Task: estimate the DFT-PBEsol result for Cr5Ga3 [I4/mcm].
Answer: atomic volume 13 Å^3/atom

Task: estimate the r2SCAN+rVV10 result for CoSBr [Pmmn].
Answer: atomic volume 20 Å^3/atom

Q: What does DFT-r2SCAN give for Al2SiO2N2 [R3m]?
A: The atomic volume is 9 Å^3/atom.

Task: estimate the r2SCAN+rVV10 result for cadmium borohydride [I4₁/acd].
Answer: atomic volume 9 Å^3/atom

Q: What does rev-vdW-DF2 give for NH₄In₂I₃ [Amm2]?
A: The atomic volume is 25 Å^3/atom.

Q: What does DFT-r2SCAN give for LuAg₄ [I4/m]?
A: The atomic volume is 19 Å^3/atom.
As measured, LuAg4 (I4/m) has a volume of 18.50 Å³/atom (diffraction).

Task: estimate the r2SCAN+rVV10 result for HNO3 [Cmc21].
Answer: atomic volume 11 Å^3/atom

Q: What does DFT-r2SCAN give for Hf₅Ir₃C [P6₃/mcm]?
A: The atomic volume is 17 Å^3/atom.